DFT results

We ran r2SCAN on Ti4AlGeC2 (P-6m2) and found that its shear modulus G is 121 GPa, its Young's modulus is 289 GPa, its Poisson's ratio ν is 0.19, its crystallographic density D_x is 4.82 g/cm^3, its bulk modulus is 156 GPa and its universal elastic anisotropy index is 0.00. We ran r²SCAN+rVV10 shifted to the HSE06 gap on Bi2Cs3KNa2 (No. 156) and found that its refractive index extrapolated to infinite wavelength is 2.80, its electronic part of the relative permittivity (ε_el) is 7.85, its refractive index at a wavelength of 589 nm is 3.20, its Δn(λ → ∞) is 0.166, its Δn at 589 nm is 0.287 and its direct optical absorption onset E_onset at 1 μm⁻¹ is 0.82 eV. When BiF6Ga (No. 148) (-1% (11-20) biaxial strain) is calculated with PBEsol, the mean atomic volume is 15.0 Å³/atom. When BaS3Ta (No. 194) is calculated with r2SCAN, the number of electrons in occupied 5p states per Ba atom is 6.0, the barium 5p band centre (filled states only, Fermi level at zero) is -14.43 eV, the number of electrons in occupied 5d states per Ta atom is 3.7, the number of electrons in occupied 3p states per S atom is 4.8 and the sulfur 3p band centre (filled states only, Fermi level at zero) is -4.15 eV. We ran revTPSS on BBaGaO4 (No. 62) (constrained to the PbGaBO4 lattice) and found that its calculated bandgap is 3.64 eV. We ran HSE06 on Sillén-type BaBiBrO2 and found that its calculated bandgap is 4.23 eV. Experiment gives CsTmZnTe3 (Cmcm) a = 4.347, b = 16.712, c = 11.516 Å (153 K, diffraction, on the paper's own axes). When CsTmZnTe3 (Cmcm) is calculated with MS2, the lattice constant a is 4.344 Å, the b is 17.126 Å and the c-axis lattice parameter is 11.481 Å. When CrInMnO4 (No. 74) (temp. 300 K) is calculated with r²SCAN+U, the force from third-order IFCs as % of that from second-order IFCs at classical thermal displacements is 16, the percent of heat-carrying phonon scattering due to four-phonon processes is 4 and the coherence contribution to lattice thermal conductivity in percent is 1. When amorphous Ta69Si31 oxide is calculated with r²SCAN+rVV10 (remark: a learned potential made the glass), the minimum thermal conductivity κ_min at 300 K from the Cahill model is 0.78 W m⁻¹ K⁻¹, the κ_min (Cahill-Pohl, high-T limit) is 0.85 W m⁻¹ K⁻¹, the longitudinal sound velocity is 4.20 km s⁻¹ and the transverse sound speed c_T is 2.37 km s⁻¹. When F2Mn2OSe2Sr2 (No. 139) is calculated with r2SCAN, the E_above_hull is 0.0 meV per atom, the E_coh is 4.77 eV per atom and the crystallographic density D_x is 5.10 g/cm^3. When a (110)-oriented F2Pd surface (No. 205) (a half layer of Pd2F2 termination above F, from the bulk band edges) is calculated with r2SCAN, the surface ionisation energy is 7.22 eV. When a (010)-oriented C8H8Cu2N8 surface (No. 14) (H termination above H, from the bulk band edges) is calculated with HSE06, the surface electron affinity is 0.22 eV. We ran r²SCAN+rVV10 on tetragonal TiAl3(101)/tetragonal Zr3GeO8(101) (remark: this method failed a lab check: work of separation) and found that its work of separation is 2.20 J m⁻². When SrZrO3 (Pnma) is calculated with r²SCAN0, the calculated E_g (direct) is 6.54 eV. We ran r2SCAN on a-Fe78P12B10 (remark: a learned potential made the glass) and found that its dens. is 7.162 g/cm^3, its average coordination number is 12.205, its mean bond length is 2.516 Å and its ΔE_form is -0.058 eV per atom. When WNiRhIr (I-4m2) is calculated with r2SCAN, the D(E_F) is 0.83 per eV per atom.